With r2SCAN+rVV10, we obtain for Ga2GeTe in P-4m2 a net moment of 0.00 μB/atom.
Calculations on a (10-10) slab of La6GaSn2 (approximately 7 Å thick, indexed in the ordered unit cell, with Ce on the outermost La sites) with PBEsol+SOC yield a density of states within about 0.2 eV of the Fermi level of 2.872 states/eV per atom, a largest spin moment on one atom of 0.979 μB and a largest orbital moment on one atom, in size of 0.789 μB.
Calculations on ZrSn2 in Fddd, #70 with hybrid DFT (HSE06) yield an energy of formation of -0.48 eV/atom.
Calculations on Sc6Pd5In in Immm, #71 with DFT (r2SCAN) yield a mean Bader basin volume (Sc) of 11.2 Å³, a mean Bader basin volume (Pd) of 25.9 Å³ and a mean Bader basin volume (In) of 26.0 Å³.
With r2SCAN+rVV10 with HSE06 band edges, we obtain for a film of Pd4Se(100) on InSb(110) (remark: this method failed a lab check: a barrier's change between two metals on one substrate) an electron barrier of -0.138 eV and a hole barrier of 0.227 eV.
Calculations on LaPdAl4 in Cmcm, #63 with DFT (r2SCAN) yield a width of hyperbolic range of 0.00 eV and a mean interband ε2 from 800 to 2500 nm of 40.
With DFT (r2SCAN), we obtain for CaGeSe2 in Pm, #6 (remark: signs depend on the cell's orientation) a second-harmonic coefficient (d12) of 509 pm/V, a second-harmonic coefficient (d33) of -139 pm/V, a second-harmonic coefficient (d11) of 111 pm/V, a second-harmonic coefficient (d31) of 7.48 pm/V, a second-harmonic coefficient (d32) of 5.53 pm/V and a second-harmonic coefficient (d13) of -2.58 pm/V.
Calculations on Ba6IrO2 in C2/m, #12 with r2SCAN+rVV10 yield an elastic constant (C46) of 1.8 GPa.
With r2SCAN with HSE06 band edges, we obtain for O-site B in B-Ta2O5 in C2/c, #15 (Wyckoff position 8f (0.11, 0.45, 0.97)) (remark: further charges may be stable) a zero phonon line (hole capture at charge 0) of 3.92 eV, a relaxation energy (hole capture at charge 0) of 0.67 eV, a mean phonon energy (hole capture at charge 0) of 70 meV, a lower bound on the Huang Rhys factor (hole capture at charge 0) of 9.6 and a classical barrier to nonradiative capture (hole capture at charge 0) of 3.95 eV.
With PET-OMat-S (machine-learned potential), we obtain for LaIr4Ge6(001) in I-42m, #121 (film 13.4 angstroms in thickness) a surface energy of 1.04 J/m2.
Calculations on Fr2Pd3NpS6 in Fmmm, #69 with r2SCAN+rVV10 yield an energy above hull of 0.0 meV/atom, a density of 6.20 g/cm³ and a formation energy with spin-orbit coupling of -1.116 eV/atom.
Calculations on In5P2As2Sb in R3m, #160 with DFT-PBEsol yield a bulk modulus of 56 GPa.
Calculations on MnCu4In in F-43m, #216 (uniaxial [110] strain of +3%) with hybrid DFT (HSE06) yield a lowest optical phonon at the zone centre (negative if imaginary) of 74.69 cm⁻¹.
Calculations on TiPt2Cu in Pmmn, #59 with DFT (r2SCAN) yield a resistivity times mean free path along worst axis of 26.0 ×10⁻¹⁶ Ω m².
Calculations on zinc blende BP in F-43m, #216 with optB86b-vdW yield an energy of formation of -0.45 eV/atom. Experiment gives BP (F-43m) a formation enthalpy of -115 kJ/mol, or -0.598 eV per atom (from β-rhombohedral boron and white phosphorus, at 298 K, by fluorine combustion calorimetry).
Calculations on Fe2TiO4 in C2/m, #12 with r2SCAN+U yield a largest atomic moment of 3.48 μB, a magnetisation of 1.20 T and a lead of parallel spins over the best other order of 1 meV per magnetic atom. Measurements on Fe2TiO4 (phase not stated) find an ordered moment of 4.2 μB (for Fe, 4.2 K). Measurements on Fe2TiO4 (ulvöspinel, Fd-3m) find a saturation moment per atom of 0.029 μB (in a saturating field, approximate; weak net moment of a nominal antiferromagnet).
With DFT (r2SCAN), we obtain for the (210) surface of Gd2GeO5 in Pnma (ending in 3 O over 2 O) a surface energy of 0.80 J/m2.
With DFT (r2SCAN), we obtain for BZT (Ba3ZnTa2O9) (temp. 600 K) a frequency below which heat is carried in 100 nm grains (50%) of 99 cm-1 and a frequency below which heat is carried in 100 nm grains (90%) of 365 cm-1.
With DFT (r2SCAN), we obtain for La2ScAg3 in P4/mmm, #123 a nearest neighbours (Sc–Ag) of 2.96 Å and a nearest neighbours (La–Ag) of 3.28 Å.
Calculations on BaHf2CuAs4 in Cmcm, #63 with DFT (r2SCAN) yield a field gradient Vzz (Ba) of 3.49 ×10²¹ V/m², a field gradient's asymmetry (Ba) of 0.74, a quadrupole coupling size (Ba) of 19.9 MHz, a highest NQR line (Ba) of 10.8 MHz, a field gradient Vzz (Hf) of 2.40 ×10²¹ V/m² and a field gradient's asymmetry (Hf) of 0.65.
With DFT (r2SCAN), we obtain for Pd3Zn3Al2 in P-62m, #189 an absorption of a small sphere in water (400 to 700 nm) of 18 μm²/μm³ and an absorption of a small sphere in water (700 to 1350 nm) of 6.6 μm²/μm³.
Calculations on Na4SeO5 in I4 with DFT (LDA) (remark: doubtful: it includes the strain energy of another functional's geometry) yield an energy of formation of -1.63 eV/atom.
Calculations on Ba2AuP in R3m, #160 with hybrid DFT (HSE06) yield a calculated band gap of 1.22 eV.
With PET-OMAD-S+D3(BJ) (machine-learned potential), we obtain for InS in P-6m2, #187 a mean lattice thermal conductivity at 300 K of 8.619 W/(m K), a lattice thermal conductivity across the c axis at 300 K of 12.02 W/(m K), a lattice thermal conductivity along the c axis at 300 K of 1.812 W/(m K) and a mean lattice thermal conductivity at 300 K with a single isotope of each element of 8.689 W/(m K).
With r2SCAN's bands fitted to HSE06's (with spin-orbit coupling), we obtain for Ag2ZnO2 in P41212, #92 (temperature: 900, bands: hse06, carriers: electrons, doping: 19) a band gap of the bands used, in HSE06 with spin-orbit coupling of 1.29 eV.
Calculations on the XPS Sn 3d signal of Pr3Sn5 in Cmcm, #63 (reference: white tin, in space group 141) with DFT (r2SCAN) yield a binding energy from the Fermi level of 484.91 eV, a binding energy shift of 0.01 eV, an initial state part of the shift of 0.00 eV and a screening part of the shift of 0.01 eV.
With r2SCAN+rVV10, we obtain for NiSi(001)/B(01-12) (remark: this method failed a lab check: work of separation) a work of separation of 3.51 J/m².
Calculations on ZrNbTiN3 in P6322, #182 with hybrid DFT (HSE06) yield a volume of 10.9 Å³/atom.
Calculations on La5Rh2Ge in I4/mcm, #140 with DFT (r2SCAN) yield a nearest neighbours (La–Rh) of 2.96 Å and a nearest neighbours (La–Ge) of 3.36 Å.
Calculations on MnCrSnCl6 in Cc with r2SCAN+U+rVV10 yield a sizes of spin moments (with spin-orbit coupling, Mn) of 4.47 μB and a sizes of spin moments (with spin-orbit coupling, Cr) of 3.44 μB.
With DFT (r2SCAN), we obtain for wurtzite Ge0.5Si0.5 in P63mc, #186 a calculated least direct gap slope with log volume of -3.14 eV and a hydrostatic bulk modulus of 84.3 GPa.
With DFT (r2SCAN), we obtain for TiIr6Al5 in Immm, #71 a states at the Fermi level of 0.25 per eV per atom.